Within r2SCAN+rVV10 shifted to the HSE06 gap, InBa3S4Cl [I4/mcm] is found to have a static refractive index n(0) of 2.17, an electronic part of the relative permittivity (ε_el) of 4.71, a 589 nm refractive index of 2.25, a Δn(λ → ∞) of 0.041, a Δn at 589 nm of 0.050 and a V-number of 20.
Zr replacing Y in Y6SeO12 [R-3] (in equilibrium with the competing phases the host would decompose into) was studied in r2SCAN with HSE06 band edges (remark: further charges may be stable), where its defect formation enthalpy with the Fermi energy at midgap equals 0.51 eV.
Within DFT-PBEsol, K3H2Cl [P-3m1] is found to have a formation enthalpy of -0.79 eV atom⁻¹.
Cu substituting for Mn in Ag2MnI4 [P-42m] (1 in 4) was studied in r2SCAN+D3(BJ), where its ΔE_sub equals 2.41 eV.
ThSrF6 [R-3] was studied in DFT-HSE06, where its cell volume per atom equals 25.2 Å^3/atom.
NpCu2Ba2S5 [C2/m] was studied in DFT-r2SCAN, where its conduction-band effective mass equals 7.80 m_0.
Ag4Co2NbTa [P-4m2] was studied in OFR2, where its formation enthalpy equals 0.36 eV atom⁻¹.
Within DFT-r2SCAN, CrGaLa3S7 [P6_3] is found to have an electric field gradient V_zz at La of 11.2 ×10²¹ V/m², a quadrupole asymmetry parameter for lanthanum of 0.77, a magnitude of the La quadrupole coupling constant of 56.0 MHz, a max. NQR freq. (La) of 11.3 MHz, an electric field gradient V_zz at Ga of -1.33 ×10²¹ V/m² and a quadrupole asymmetry parameter for gallium of 0.00.
chalcopyrite cadmium silicon diarsenide was studied in DFT-HSE06, where its lowest optical phonon frequency at Γ (imaginary shown as negative) equals 52.57 cm-1.
Zn substituting for Al (5-fold site) in LaPdAgAl2 [Cmme] (1 in 12) was studied in DFT-r2SCAN, where its a equals 6.276 Å, its lattice parameter b equals 6.290 Å, its c equals 10.42 Å, its avg. dopant–NN distance (5 neighbors) equals 2.571 Å and its ΔV/V (per-atom volumes) equals -0.179 %.
6-manganese tetraphosphide(010) surface [P-1] (MnP4-terminated, with MnP2 beneath) was studied in DFT-r2SCAN, where its average surface stress (f_xx + f_yy)/2 (positive in tension) equals 0.6 N/m.
γ′-Co3Ti was studied in MACE-MPA-0 (machine-learned potential), where its cell volume per atom equals 11.7 Å^3/atom. In experiments on it, the volume is 11.38 Å³/atom (diffraction).
Within r2SCAN+rVV10, samarium oxide bromide (SmOBr) [P4/nmm] is found to have a Bader partial charge averaged over Sm sites of 2.14 e, a Bader partial charge averaged over O sites of -1.38 e and a Bader partial charge averaged over Br sites of -0.76 e.
Within DFT-r2SCAN, Ca4Sr2Ba [P3m1] is found to have a cell volume per atom of 50.1 Å^3/atom.
Ni6IrZn [P4/mmm] was studied in DFT-r2SCAN, where its total magnetic moment per atom equals 0.59 Bohr magnetons per atom.
Within DFT-r2SCAN, Bi4Ti3O12 [Cc] is found to have a Bi root mean square displacement (1D RMSD) at 298 K of 0.097 Å, a Ti root mean square displacement (1D RMSD) at 298 K of 0.075 Å and an O root mean square displacement (1D RMSD) at 298 K of 0.098 Å.
Within r2SCAN+rVV10 with HSE06 band edges, a film of cubic hafnium carbide (100) on cubic calcium oxide (100) (remark: this method failed a lab check: a barrier's change between two metals on one substrate) is found to have an n-type SBH of 1.67 eV and a p-type SBH of 3.64 eV.
Within DFT-PBE, HgPt [P4/mmm] is found to have a cell volume per atom of 18.1 Å^3/atom. When it is measured, the volume is 16.88 Å³/atom (diffraction).
ZnPt6La2P [Pmmn] was studied in DFT-r2SCAN, where its electric field gradient V_zz at La equals 2.66 ×10²¹ V/m², its quadrupole asymmetry parameter for lanthanum equals 0.26, its magnitude of the La quadrupole coupling constant equals 13.2 MHz, its max. NQR freq. (La) equals 2.82 MHz, its electric field gradient V_zz at Zn equals -6.68 ×10²¹ V/m² and its quadrupole asymmetry parameter for zinc equals 0.07.
Within DFT-r2SCAN, MgSr3GeN4 [Pnna] is found to have a conduction-band effective mass of 0.32 m_0.
ZnCa2Ge3(11-28) surface [P6_3/mmc] was studied in DFT-r2SCAN, where its E_vac − E_VBM equals 3.77 eV.
tetragonal BaC2 [I4/mmm] was studied in SCAN, where its cell volume per atom equals 23.0 Å^3/atom.
A neutral S-on-Sn antisite in a sheet of SnHfSSe3 (24-atom supercell, elemental reference states) was studied in DFT-PBEsol, where its E_f equals 1.85 eV.
Within DFT-r2SCAN, FrP2IO8 [C2/m] is found to have a formation enthalpy of -1.67 eV atom⁻¹.